Simulation summary

CuC2N3 in Cmcm
functional: optB86b-vdW
ΔHf: 0.3 eV per atom

LiNiGaF6 in P42nm
functional: r2SCAN
ΔHf: -2.8 eV per atom

Sr4Ni3C18 in P-3m1
functional: r2SCAN+rVV10
ΔHf: -0.1 eV per atom

Y2NiAs2 in P63/mmc
functional: r2SCAN
ΔHf: -1.4 eV per atom

AlB5P6 in Amm2
functional: LDA
ΔHf: 0.1 eV per atom

CaMnTe2 in P3m1
functional: r2SCAN
ΔHf: -1.1 eV per atom

SrPa2Pt3P3 in P-6m2
functional: PBEsol
ΔHf: -1.2 eV per atom

elpasolite Cs2KScCl6 in Fm-3m
functional: r2SCAN
ΔHf: -2.4 eV per atom

TaVSi in P3m1
functional: r2SCAN
ΔHf: 0.1 eV per atom

RbLuHfO4 in Pnma
functional: HSEsol
ΔHf: -3.2 eV per atom

Ni2Mn2O5(OH)3 in P1
functional: r2SCAN+rVV10
ΔHf: -1.5 eV per atom

hexagonal YSF
functional: r2SCAN
ΔHf: -3.3 eV per atom

Cs2Mn7As4Te2 in Fmm2
functional: r2SCAN+rVV10
ΔHf: -0.7 eV per atom

LiFeO2 in P41212
functional: PBE
ΔHf: -1.7 eV per atom
measured: LiFeO2 (alloy, Fm-3m): formation enthalpy -750.7 kJ/mol (solution calorimetry)

LiFe7N2 in I4/mmm
functional: r2SCAN
ΔHf: -0.1 eV per atom

K3SbSe3S in Cc
functional: r2SCAN+rVV10
ΔHf: -1.0 eV per atom